Computed values

Within rev-vdW-DF2, SnTeS4 [No. 10] is found to have a calculated band gap of 0.6 eV. Mn3O4F2 [No. 8] was studied in HSE06 hybrid DFT, where its calculated band gap equals 2.2 eV. Within GW (G₀W₀@r²SCAN), Al6GaP4As3 [No. 160] is found to have a calculated band gap of 1.8 eV. Within HISS, ordered Hg0.8Zn0.2S [No. 160] is found to have a calculated band gap of 1.1 eV. Within HSE06 hybrid DFT, Y8CSe3S4 [No. 166] is found to have a calculated band gap of 0.0 eV. Ba4Pd2Bi5 [No. 10] was studied in r²SCAN+rVV10, where its calculated band gap equals 0.0 eV. Within HSE06 hybrid DFT, Na3LiTh2Se6 [No. 12] is found to have a calculated band gap of 3.1 eV. Within SCAN0, MgP4O8 [No. 2] is found to have a calculated band gap of 2.8 eV. C20H10N4S2 [No. 2] (pressure: 2 GPa) was studied in B3LYP, where its calculated band gap equals 1.4 eV. Within HSE06 hybrid DFT, Li4AuI2Cl [No. 10] is found to have a calculated band gap of 2.2 eV. Within HSE06 hybrid DFT, WOTe7Cl5 [Pcca] is found to have a calculated band gap of 1.4 eV. Zr3SnO8 [No. 121] was studied in DFT-LDA, where its calculated band gap equals 3.7 eV. Sr2Rh3PtSb4 [P-4m2] was studied in r2SCAN meta-GGA, where its calculated band gap equals 0.0 eV. Within DD-r²SCANH, fluorite CeO2 (biaxially strained by +2% in the (001) plane) is found to have a calculated band gap of 3.1 eV. Measurements on unstrained CeO2 (fluorite, Fm-3m) find a band gap of 3.25 eV (powder, diffuse reflectance). SrPd3Si2 [P6/mmm] was studied in HSE06 hybrid DFT, where its calculated band gap equals 0.0 eV. Within rev-vdW-DF2, Nb2Ta [No. 12] (+1.5% uniaxial strain parallel to [100]) is found to have a calculated band gap of 0.0 eV. Hf3ZrAu4Al4 [No. 44] was studied in HSE06 hybrid DFT, where its calculated band gap equals 0.0 eV. Within HSE12s, Ca2IrH5 [No. 107] is found to have a calculated band gap of 1.5 eV. Within r²SCAN+rVV10, FrRaNbS4 [No. 11] is found to have a calculated band gap of 2.6 eV. Within HSE06 hybrid DFT, Mg9Si5 [No. 167] is found to have a calculated band gap of 0.0 eV. Within HSE06 hybrid DFT, InBiTeSe [R3m] (1 + 1 superlattice) is found to have a calculated band gap of 0.3 eV. Ba2NiO4 [No. 69] was studied in HSE06 hybrid DFT, where its calculated band gap equals 0.0 eV. Within HSE06 hybrid DFT, PbSb [No. 63] is found to have a calculated band gap of 0.0 eV. Experiment gives PbSb (phase not stated) a band gap of 0 eV (a metal, no gap). NaMn2GaSe4 [No. 31] was studied in r²SCAN+rVV10, where its calculated band gap equals 2.5 eV. Within HSE06 hybrid DFT, Nb3SeCl7 [No. 156] is found to have a calculated band gap of 1.7 eV. Within PBE0, MgTa2O6 [No. 60] is found to have a calculated band gap of 6.6 eV. As measured, MgTa2O6 (P42/mnm) has a band gap of 4.28 eV (absorption edge in optical transmission). Co2Cu5(110) [No. 139] (film thickness 8.8 Å) was studied in r²SCAN+rVV10, where its calculated band gap equals 0.0 eV. CaCu2Al [R3m] was studied in DFT (PBEsol), where its calculated band gap equals 0.0 eV. Ba2RuPbS6 [No. 123] (pressure: 4 GPa) was studied in mBEEF, where its calculated band gap equals 0.0 eV. NbRhPtPd [No. 119] (lattice parameters set to NbRhPtCu values) was studied in HSE06 hybrid DFT, where its calculated band gap equals 0.0 eV. Within HSE06 hybrid DFT, Ca2MgCu2 [No. 71] is found to have a calculated band gap of 0.0 eV. L10 CoPt [No. 123] was studied in mBEEF, where its calculated band gap equals 0.0 eV. In experiments on CoPt (phase not stated), the band gap is 0 eV (metallic, no gap).